We ran r2SCAN on hexagonal GdO3H3 and found that its total magnetic moment per atom is 0.00 μB per atom. Experimentally, it has a saturation moment per atom of 0.9986 μB (powder, in a saturating field, 2 K, SQUID magnetisation). We ran PET-MAD-S 1.6 (machine-learned potential) on cubic Al3BN4 (P-43m) and found that its average κ_L at 300 K is 103.1 W/(m K) and its directionally averaged lattice thermal conductivity at 300 K without isotope scattering is 104.2 W/(m K). When cubic BAs (F-43m) (at 12 GPa) is calculated with PBE, the Voigt–Reuss–Hill shear modulus is 139.5 GPa, the modulus of elasticity (Hill average) is 332.4 GPa, the stiffness matrix element C11 is 322.9 GPa, the stiffness matrix element C12 is 107.8 GPa and the stiffness matrix element C44 is 166.0 GPa. Experiment gives BAs (cubic, F-43m) at ambient pressure a shear modulus of 128 GPa, a Young's modulus of 388 GPa (single crystal), a C11 of 285 GPa (single crystal, 298 K) and a C44 of 149 GPa (single crystal, 298 K). Experiment gives BAs (zinc blende, F-43m) at ambient pressure a C12 of 79.5 GPa (single crystal, from C11 and literature bulk modulus). We ran r2SCAN on CaC2-I (under uniaxial strain of +1.5% in the [110] direction) and found that its volume is 16.2 A^3/atom. In experiments on unstrained CaC2 (P-1), the volume is 16.32 Å³/atom (diffraction). When tetragonal Ce2AsSe (P4/mmm) is calculated with r2SCAN+rVV10, the theoretical VBM–CBM gap is 0.00 eV. When orthorhombic CdCO3 (Pnma) is calculated with HSE06, the theoretical VBM–CBM gap is 4.74 eV. We ran LDA on cubic IrLi2Na (Fm-3m) and found that its formation energy is 0.26 eV/atom. When orthorhombic Pt2Cs3Ge2Br (Cmcm) is calculated with r2SCAN+rVV10, the formation energy is -0.80 eV/atom. We ran r2SCAN on hexagonal YSF and found that its volumetric mass density is 3.92 g/cm3, its formation energy with respect to competing phases is 40 meV/atom and its cohesive energy is 5.96 eV/atom. Experiment gives it a density of 3.93 g/cm³ (hexagonal β, 293 K, directly measured, not X-ray, direct density measurement). When rhombohedral SbScAl2O6 (R3) is calculated with revPBE, the theoretical VBM–CBM gap is 2.74 eV. We ran PBEsol on hcp Y and found that its stiffness matrix element C13 is 24.15 GPa, its stiffness matrix element C33 is 83.40 GPa, its stiffness matrix element C44 is 25.93 GPa, its ν_VRH is 0.239, its polycrystalline longitudinal sound velocity is 4.061 km s⁻¹ and its v_t (polycrystal) is 2.378 km s⁻¹. Measurements on Y (P63/mmc) find a C13 of 21 GPa (hcp, single crystal, 350 K), a C33 of 76.9 GPa (295 K, measured values compiled by Hearmon), a C44 of 24.31 GPa (hcp, single crystal, 300 K, adiabatic), a Poisson's ratio of 0.24 (polycrystal, 298 K), a longitudinal speed of sound of 4280 m/s (α) and a transverse speed of sound of 2420 m/s (α). When hexagonal CdS (P63/mmc) is calculated with r2SCANh, the theoretical VBM–CBM gap is 1.96 eV. In the lab, CdS (phase not stated) shows a band gap of 2.4 eV (bulk macrocrystals).